We ran r²SCAN+rVV10 on Ag2PbRuCl8 [P-1] and found that its me* at 2° from c is 2.1 m_0, its electron m* at 15° relative to [1−10] is 4.9 m_0 and its electron m* at 15° relative to [110] is 17 m_0. We ran r²SCAN on 99Ru Mössbauer spectroscopy of Hf2TiRu3 [P4/mmm] and found that its average Mössbauer isomer shift (IS) referenced to ruthenium metal is -0.06 mm/s. We ran r²SCAN+U shifted to the HSE06 gap on LiCoP2O7 [P21] and found that its direct absorption onset at α = 1 μm⁻¹ is 2.90 eV, its theoretical absorption onset relative to the band gap is 0.00 eV, its direct absorption onset at α = 10 μm⁻¹ is 2.92 eV, its 589 nm absorption coefficient due to k-conserving transitions is 0.00 per μm and its maximum theoretical PV efficiency for a 0.5-micrometer-thick absorber (direct absorption only) is 5.8 %. We ran HSE on PdGa [Pm-3m] and found that its elastic constant C44 is 41.02 GPa, its Voigt-Reuss-Hill Poisson ratio ν_VRH is 0.401, its polycrystalline P-wave velocity is 4.313 km/s, its transverse wave speed cT in a polycrystalline solid is 1.752 km/s and its Debye temperature from elastic constants is 241.1 K. We ran r²SCAN on CoAl2 [I4/mmm] and found that its total magnetic moment per atom is 0.33 μ_B/atom. We ran r²SCAN on Ba2ZrIrO6 [Fm-3m] and found that its site-projected magnetic moment of Ir is 0.46 μB and its site-projected magnetic moment of O is 0.07 μB. When the neutral V_Zn defect (next to 3 S and 1 Te) in CdZn2S2Te [P3m1] (24-atom cell) is calculated with HSE, the theoretical widest gap in the density of states around EF is 1.828 eV and the theoretical electronic gap between occupied and empty levels is 0.000 eV. When a-ZrO2 with a crystalline Mo3HfC4 overlayer, with 2 interfacial O atoms per nm² is calculated with r²SCAN with HSE06 band edges (remark: a learned potential made the glass; doubtful), the p-type Schottky barrier is 4.005 eV. We ran r²SCAN on Pt2Cu3Ga8 [Cmmm] and found that its reflectivity at 450 nm is 62 %, its reflectivity at 550 nm is 64 %, its reflectivity at 633 nm is 64 % and its reflectivity at 650 nm is 64 %. When Cr2Ti4O11 [P-1] is calculated with r²SCAN+U (remark: without LO-TO splitting), the ω_max(Γ) is 802 cm^-1. When K4IClBr2 [I-4] is calculated with DFT-LDA, the theoretical energy gap is 3.65 eV. We ran r²SCAN on CuBS2 [I-42d] and found that its specific heat c at T = 300 K is 0.572 J g⁻¹ K⁻¹. When the Si_Ga defect in chalcopyrite AgGaSe2 is calculated with HSE, the donor level (+/0) above Ev is 1.42 eV and the donor level (+/0) below Ec is 0.01 eV. We ran SevenNet-0 (machine-learned potential) on Ca2PtAuP2 [P-6m2] and found that its ΔHf is -1.01 eV/atom. When C7H7N5S [C2/c] is calculated with r²SCAN+rVV10, the hull distance is 242 meV atom⁻¹, the crystal binding energy relative to isolated atoms is 4.82 eV/atom and the calculated density is 1.59 g/cm^3. We ran r²SCAN+rVV10 on P-4m2 InGaP2(001) [zincblende (100)] on Pa-3 FeS2(100) and found that its shortest interatomic distance across the interface is 2.44 Å. When CaPd6Bi6 [Immm] is calculated with r²SCAN, the calcium 3d density of states at the Fermi energy per eV per calcium atom is 0.46, the palladium 4d density of states at the Fermi energy per eV per palladium atom is 0.36, the bismuth 6s density of states at the Fermi energy per eV per bismuth atom is 0.068 and the bismuth 6p density of states at the Fermi energy per eV per bismuth atom is 0.53. We ran r²SCAN+DMFT at 600 K with a fixed double counting, paramagnetic on CrB-type VB and found that its Eg (DMFT, paramagnetic) is 0.0 eV, its DMFT mass renormalization is 1.18, its DMFT electronic specific heat coefficient per formula unit is 1.7 mJ/(mol K²), its largest equal-time local moment ⟨m_z²⟩^(1/2) from dynamical mean-field theory (DMFT) is 1.75 μB and its largest long-lived local moment along one axis in paramagnetic DMFT is 0.05 μB. When it is measured, the band gap is 0 eV (metallic, no gap). We ran r²SCAN+rVV10 on P-4m2 AlInP2(100) [zincblende (110)] on Pnma SrV2O6(001) and found that its work of separation (WoS) is 0.97 J/m², its shortest interatomic distance across the interface is 1.76 Å and its interface dipole potential is 0.60 eV. When AuSn3As [C2/m] is calculated with HSE, the theoretical energy gap is 0.00 eV. When Ca2HfPt7As3 [I-4m2] is calculated with r²SCAN, the electric field gradient Vzz at Ca is 1.29 ×10²¹ V/m², the calcium electric field gradient (EFG) asymmetry parameter is 0.63, the Ca quadrupolar coupling constant CQ (absolute value) is 1.27 MHz, the position of the highest-frequency peak in the calcium NQR spectrum is 0.261 MHz, the electric field gradient Vzz at Hf is -2.57 ×10²¹ V/m² and the hafnium electric field gradient (EFG) asymmetry parameter is 0.00. We ran r²SCAN on Nb6W2Mo [C2/m] and found that its bare Drude plasma energy is 7.15 eV, its minimum unscreened ħω_p over polarizations is 6.54 eV, its lowest volume plasmon energy Ep is 10.58 eV, its plasmonic FOM (−Re ε/Im ε) at 633 nm is 0.16, its absorptance averaged over the solar spectrum in the opaque limit is 32 % and its visible light transmission (VLT) through a 10 nm film is 18 %. When the L10 PdAg (001) surface [P4/mmm] is calculated with r²SCAN, the surface energy σ is 1.41 J/m². When B8O [Pm] is calculated with r²SCAN, the vibrational free energy at 50 K is 138 meV atom⁻¹, the vibrational free energy at 100 K is 138 meV atom⁻¹, the vibrational free energy at 200 K is 136 meV atom⁻¹, the vibrational free energy at 298 K is 133 meV atom⁻¹, the vibrational free energy at 600 K is 100 meV atom⁻¹ and the vibrational free energy at 1000 K is 11 meV atom⁻¹. When the In_Cd defect in Cu2CdGeTe2S2 [C2] is calculated with HSE, the donor level (+/0) above Ev is 1.04 eV and the donor level (+/0) below Ec is 0.00 eV. We ran r²SCAN+rVV10 on 4Hc-TaSe2 [P63mc] and found that its mean Ta Bader volume is 13.9 Å³ and its mean Se Bader volume is 26.5 Å³. We ran PET-MAD-S 1.6 (machine-learned potential) on Ta5Sb4 [I4/m] and found that its volume per atom is 21.0 Å³/atom. Experiment gives Ta5Sb4 (I4/m) a volume of 20.62 Å³/atom (293 K, diffraction). When Y3Pt7Ga4 [C2/m] is calculated with r²SCAN, the worst-axis ρ0λ is 32.4 ×10⁻¹⁶ Ω m². When Ba2SrGa2As4 [C2/m] is calculated with r²SCAN + SOC (remark: The undoped crystal's own electrons and holes change the coefficient by 10 μV/K or more up to 10¹⁹ per cm³ at 300 K, up to 10²⁰ at 600 K and up to 10²⁰ at 900 K, and the second set's often at heavier doping and lower temperature too. Those values, of which some even have their sign reversed, hang on the gap, and on giving electrons and holes the same relaxation time. r2SCAN usually makes a gap too narrow. HSE06 gives these bands a gap of 0.44 eV), the intrinsic S at T = 300 K along the principal axis with the smallest σ is 105 μV/K, the intrinsic S at T = 600 K along the principal axis with the smallest σ is 62 μV/K and the intrinsic S at T = 900 K along the principal axis with the smallest σ is 48 μV/K. When SrTeSe2 [Pm] is calculated with r²SCAN and r²SCAN+rVV10, the largest electro-optic tensor element rij is 67.9 pm/V, the maximum n³r is 2971 pm/V and the highest n³r normalized by the relative permittivity in the field direction is 98.2 pm/V. When B2 MnNi is calculated with r²SCAN, the wavelength of the reflectance dip is 460 nm and the reflectance at the dip minimum is 36 %. When B5N4As [I-4m2] is calculated with SOGGA, the average DOS within approximately ±0.2 eV of the Fermi level is 0.081 states/eV per atom.